r2SCAN with HSE06 band edges predicts that interstitial N in β-Ga2O3 (C2/m) (remark: further charges may be stable) has a number of singly occupied orbitals in the +3 charge state of 0.00, a number of singly occupied orbitals in the +2 charge state of 1, a number of singly occupied orbitals in the +1 charge state of 2, a number of singly occupied orbitals in the 0 charge state of 1 and a number of singly occupied orbitals in the -1 charge state of 0.00.

r2SCAN+rVV10 predicts that R-3m KNdS2(0001) on P63/mmc WSe2(0001) has a separation work of 0.205 J m⁻², a closest atomic contact across the interface of 3.31 Å and an interface dipole of -1.15 eV.

r2SCAN meta-GGA gives KP4N7 (Pnma) an average Bader volume per K atom of 18.9 Å^3, an average Bader volume per P atom of 3.4 Å^3 and an average Bader volume per N atom of 15.6 Å^3.

r2SCAN meta-GGA predicts that a (110)-oriented SrRu2Rh2B4 surface (P-4) has a specific surface energy of 1.8 J m⁻².

r2SCAN meta-GGA gives SrMn2Sb2 (P-3m1) (biaxially strained by -1% in the (0001) plane) (remark: not the ground state; doubtful: it relaxed to a cell whose proportions differ from the given one's by over 8%) an average volume per atom of 29 Å³/atom.

HSE06 hybrid DFT gives Sr2WTiO6 (C2/m) (ε_[100] = -2.4%, uniaxial) an average volume per atom of 12 Å³/atom.

r2SCAN meta-GGA predicts that V2Co3RhGa2 (Pn-3m) has an E_f of -0.4 eV per atom.

HSE06 hybrid DFT predicts that Ca2MgSbN (P4/mmm) has a calculated band-gap energy of 0.0 eV.

r2SCAN meta-GGA gives CuZnP4O12 (C2/c) a C11 of 76.6 GPa, a C12 of 45.5 GPa, a C13 of 42.7 GPa, a C22 of 163 GPa, a C23 of 60.5 GPa and a C33 of 104 GPa.

revTPSS gives FeB-type lanthanum monosilicide (Pnma) an average volume per atom of 25 Å³/atom. Measurements on it find a volume of 25.16 Å³/atom (diffraction).

r2SCAN meta-GGA gives YRu2Ge2 (I4/mmm) an EFG tensor eigenvalue V_zz for Y of -9.38 ×10²¹ V/m², an asymmetry parameter of the electric field gradient at Y of 0.00, an EFG tensor eigenvalue V_zz for Ru of 4.53 ×10²¹ V/m², an asymmetry parameter of the electric field gradient at Ru of 0.00, a magnitude of C_Q(Ru) of 50.4 MHz and a highest ν_NQR(Ru) of 15.1 MHz.

r2SCAN+rVV10 shifted to the HSE06 gap predicts that NaHfCl14 (P1) has a n(0) of 2.03, a clamped-ion dielectric permittivity ε(∞) of 4.12, a birefringence Δn at long wavelengths of 0.790, a Δn at 589 nm of 0.133, a direct-transition absorption onset at α = 1 × 10⁴ cm⁻¹ of 1.33 eV and a calculated offset of the absorption onset above the band gap of 0.05 eV.

r2SCAN+rVV10 gives a copper(I) sulfide (102)/germanium selenide (100) junction a separation work of 0.55 J m⁻², a closest atomic contact across the interface of 2.36 Å and an interface dipole of 1.08 eV.

vdW-DF-cx predicts that TaMoAu (Cmmm) (remark: doubtful: the cell and its end members may not have kept one structure) has a ΔE_mix vs. Fmmm Ta2Au and Fmmm Mo2Au of -82.70 meV atom⁻¹.

DFT (PBEsol) gives In5GaTe8 (I-4) an average DOS within approximately ±0.4 eV of the Fermi level of 0.280 states/eV per atom.

r2SCAN meta-GGA predicts that ZrTi4Co5 (P4/mmm) has a reflectivity at 450 nm of 54 %, a reflectivity at 550 nm of 49 %, a reflectivity at 633 nm of 48 % and a reflectivity at 650 nm of 48 %.

r2SCAN with HSE06 band edges gives a Li atom occupying a Sr lattice site in Sr2InNbO6 (P2_1/c) (at the defect's most favorable μ limit) an energy of formation for net charge +1 with the electron chemical potential at the VBM of 1.50 eV, an energy of formation for net charge 0 with the electron chemical potential at the VBM of 2.37 eV and an energy of formation for net charge -1 with the electron chemical potential at the VBM of 3.27 eV.

r2SCAN meta-GGA gives BaZn2 (C2/c) a C44 of 8.4 GPa, a C55 of 16.7 GPa, a C66 of 7.7 GPa, a C15 of 10.0 GPa, a C25 of 2.2 GPa and a C35 of -2.7 GPa.

r2SCAN+rVV10 gives the antimony (0001)/orthorhombic perovskite-type sodium tantalate (120) interface an interfacial separation of 2.51 Å.

r2SCAN meta-GGA predicts that Hf6FePt2 (Amm2) has a product of resistivity and electron mean free path along the least favourable axis of 39.6 ×10⁻¹⁶ Ω m².

DFT (PBEsol) gives SnGeSTe (Pm) an electron effective mass of 0.28 m₀.

DFT (PBEsol) predicts that Zn3Cd2In2S8 (F222) (-3.6% (001) biaxial strain, out-of-plane dimension fixed) has a lowest ω_opt(Γ) (< 0 if imaginary) of 33.63 cm^-1.

DFT (PBEsol) predicts that Ta2TiW5 (Pmm2) (remark: without LO-TO splitting) has a highest phonon wavenumber at q = 0 (without LO–TO splitting) of 316 cm^-1.

r2SCAN + spin-orbit coupling gives CeSe2S (P21/m) a magnitude of the valence-band spin splitting of 0.00 meV, a valence-band spin-splitting constant of 0.00 eV Å, a conduction band spin-splitting energy of 0.00 meV and a conduction-band spin-splitting coefficient α of 0.00 eV Å.

HSE06 + spin-orbit coupling predicts that Ta2NiSe7 (C2/m) has an intrinsic electrical conductivity divided by the relaxation time at 300 K of 18 ×10¹⁸ per Ω m s, an intrinsic electrical conductivity divided by the relaxation time at 600 K of 19 ×10¹⁸ per Ω m s and an intrinsic electrical conductivity divided by the relaxation time at 900 K of 21 ×10¹⁸ per Ω m s.

r2SCAN meta-GGA gives Y4AsSe3 (I4/mmm) a N(E_F) of 0.40 per eV per atom.

r2SCAN meta-GGA predicts that CaRh3B2 (P6/mmm) (600 K) has a cubic-to-harmonic force ratio in percent at classical thermal displacements of 22, a percentage contribution of four-phonon processes to the scattering of heat-carrying phonons of 19 and a percentage contribution of tunneling to thermal conductivity of 4.

PET-OMat-S (machine-learned potential) gives Ca2Rh3Ni (R-3m) (-2% uniaxial strain along [1-100]) a strain energy of 3.438 meV atom⁻¹ and a σ (uniaxial, tension positive) of -3.199 GPa.

HSE06 + spin-orbit coupling gives negative charge carriers (e⁻) in delta-ATH a highest power factor normalised by the relaxation time at 300 K of 2.7 ×10¹⁰ W/(m K² s), a highest power factor normalised by the relaxation time at 600 K of 7.6 ×10¹⁰ W/(m K² s) and a highest power factor normalised by the relaxation time at 900 K of 14 ×10¹⁰ W/(m K² s).

PBEsol + spin-orbit coupling gives La6Sn3O2 (I4/mmm) an intrinsic resistivity at 300 K of 78 μΩ·cm.

r2SCAN meta-GGA gives a W–Ga defect pair (W_In–Ga_Zn) in InGaZnO4 (indium gallium zinc oxide) (P2/m) (alloy with ordered site occupancy) (remark: Ga_Zn–W_In(+4) may not be converged) a trap level E_t − E_v (4+/3+) of 1.08 eV.

HSE06 hybrid DFT predicts that Na2ZnGeO4 (Pc) has a calculated band-gap energy of 4.6 eV.